- CrIr2Ag (space group P63/mmc, hexagonal): DFT (r2SCAN) cell volume per atom 14.5 Å^3/atom
- Ag2CdSiSeTe3 (space group P1, triclinic): hybrid DFT (HSE06) cell volume per atom 30.2 Å^3/atom
- Hg2SiF5 (space group P21/m): r2SCAN+rVV10 cell volume per atom 16.2 Å^3/atom
- AuCl2 (space group P-1, triclinic): r2SCAN+rVV10 cell volume per atom 24.7 Å^3/atom; vs observed: volume = 25.38 Å³/atom (diffraction)
- Fr2AmO4 (space group I4/mmm): DFT (r2SCAN) cell volume per atom 21.5 Å^3/atom
- YTaAl (space group P4/nmm, tetragonal): DFT (r2SCAN) cell volume per atom 22.6 Å^3/atom
- PbZn31S32 (space group P-43m, cubic): DFT (r2SCAN) cell volume per atom 20.0 Å^3/atom
- Na2HgSe2 (space group I4/mmm), -0.8% biaxial strain in the (001) plane: DFT-PBEsol cell volume per atom 28.7 Å^3/atom